Calculated properties

formula  space group  method  remark  formation enthalpy [eV per atom]  measured
Y3PtGa3Si2  P-62m  r²SCAN  -  -0.86  -
AuSnNb2S4  P-3m1  r²SCAN  -  -0.97  -
Chevrel-phase EuMo6Se8  -  r²SCAN  -  -0.85  -
Na2YAcF8  I-4m2  r²SCAN  -  -3.97  -
MnPd14Cu  P4/mmm  r²SCAN  -  -0.11  -
Sb2SiO5  Cmc2_1  DFT-LDA  doubtful: it includes the strain energy of another functional's geometry  -2.19  -
B20 rhodium germanide  P2_13  r2SCAN+rVV10  doubtful: it includes the strain energy of another functional's geometry  -0.52  RhGe (Pnma): formation enthalpy -110 kJ/mol (by direct synthesis calorimetry)
PtIn2Te5  P-3  r2SCAN+rVV10  -  -0.37  -